cubic Ba4Al6O12Te (I-43m) / DFT (PBEsol) / V/N: 19.1 A^3/atom
α-Al2O3 / r2SCAN meta-GGA / V/N: 8.5 A^3/atom [experiment: volume 8.47 Å³/atom (diffraction)]
Ta4OsSb4 (I4/m) / r2SCAN+rVV10 / V/N: 21.3 A^3/atom
monoclinic HfZrC (C2/m) / r2SCAN meta-GGA / V/N: 17.0 A^3/atom